{"compound": "In4O11Pa2", "space_group": "P2", "method": "r2SCAN meta-GGA", "computed VBM–CBM gap [eV]": 2.00}
{"compound": "iron monouranate (FeUO4)", "space_group": "Pca2_1", "method": "HSE06 hybrid DFT", "computed VBM–CBM gap [eV]": 1.54}
{"compound": "Cl3HgNp", "space_group": "P-1", "method": "HSE06 hybrid DFT", "computed VBM–CBM gap [eV]": 2.84}
{"compound": "Ca2PaSe6Tl3", "space_group": "C2/m", "method": "HSE06 hybrid DFT", "computed VBM–CBM gap [eV]": 2.09}
{"compound": "FO6SbTa2", "space_group": "Imma", "method": "HSE06 hybrid DFT", "computed VBM–CBM gap [eV]": 3.34}
{"compound": "AgCo3Cu4", "space_group": "Cm", "method": "r2SCAN meta-GGA", "computed VBM–CBM gap [eV]": 0.00}
{"compound": "berndtite (stannic sulfide)", "space_group": "P-3m1", "system": "uniaxial [11-20] strain of -0.8%", "method": "HSE06+D3(BJ)", "remark": "doubtful: the k-points may have missed a band edge, or a crossing of bands", "computed VBM–CBM gap [eV]": 2.34, "expt.": "unstrained SnS2 (2H polytype, hexagonal layered, P-3m1): band gap = 2.48 eV (single crystal, 0 K, FTIR optical absorption)"}
{"compound": "Ge3Sn", "space_group": "P-4m2", "system": "+1% (001) biaxial strain", "method": "DFT (PBEsol)", "computed VBM–CBM gap [eV]": 0.00}